BiSeI in Pnma / r2SCAN+rVV10 / mean atomic volume: 33.0 Å³/atom [measured: volume = 32.34 Å³/atom (293 K, diffraction)]
Co2NiBeSi4 in R-3m / DFT-r2SCAN / mean atomic volume: 11.6 Å³/atom
LiAc2FeO6 in Fm-3m / r2SCAN+U / mean atomic volume: 11.8 Å³/atom
Sm2O3 in P-3m1 / DFT-r2SCAN / mean atomic volume: 14.7 Å³/atom [measured: Sm2O3 (C2/m): volume = 14.97 Å³/atom (diffraction)]
Ce2Mn9Fe8 in R-3m / DFT-r2SCAN / mean atomic volume: 15.0 Å³/atom
half-Heusler SnNiTi / PET-OMAD-S (machine-learned potential) / mean atomic volume: 16.8 Å³/atom [measured: volume = 17.44 Å³/atom (diffraction)]
Zr2TaHfN4 in P-6m2 / PW91 / mean atomic volume: 11.7 Å³/atom
wurtzite CdTe in P63mc / DFT-PBE / mean atomic volume: 36.2 Å³/atom [measured: CdTe (F-43m): volume = 34.01 Å³/atom (diffraction)]
Mo5Ti5Ge2B4 in Cm / DFT-r2SCAN / mean atomic volume: 13.0 Å³/atom
CdMg2Y in F-43m / DFT-PBEsol / mean atomic volume: 22.8 Å³/atom
ReSr2LiO6 in I4/m / DFT-r2SCAN / mean atomic volume: 12.2 Å³/atom
gadolinium orthoferrite (FeGdO3) / r2SCAN+U / mean atomic volume: 11.5 Å³/atom [measured: volume = 11.50 Å³/atom (diffraction)]
rock-salt TiC, (110) biaxial strain, ε = +1.6% / rVV10 / mean atomic volume: 10.6 Å³/atom [measured: unstrained TiC (Fm-3m): volume = 10.13 Å³/atom (diffraction)]
ScP2 in P6/mmm / PET-MAD-S 1.6 (machine-learned potential) / mean atomic volume: 16.3 Å³/atom
IrLi2Si3 in P63/mmc / DFT-r2SCAN / mean atomic volume: 14.1 Å³/atom
BaBr2·2H2O in P4/nmm / DFT-r2SCAN / mean atomic volume: 16.1 Å³/atom
NbTiC2 in P63/mmc / DFT-PBEsol / mean atomic volume: 10.4 Å³/atom
Rb(HF)F·H2O in Pc / r2SCAN+rVV10 / mean atomic volume: 11.4 Å³/atom
CaAl2P2 in R-3m / DFT-r2SCAN / mean atomic volume: 21.4 Å³/atom
Ba2N in R-3m / DFT-PBEsol / mean atomic volume: 33.3 Å³/atom [measured: volume = 35.03 Å³/atom (293 K, diffraction)]
Cu8SrCs in Cmcm / DFT-PBE / mean atomic volume: 20.2 Å³/atom
CdTlI3 in R3c / r2SCAN+rVV10 / mean atomic volume: 38.7 Å³/atom
NaMgBi in F-43m / DFT-r2SCAN / mean atomic volume: 29.6 Å³/atom
ReInO4F2 in P-1 / r2SCAN+rVV10 / mean atomic volume: 14.4 Å³/atom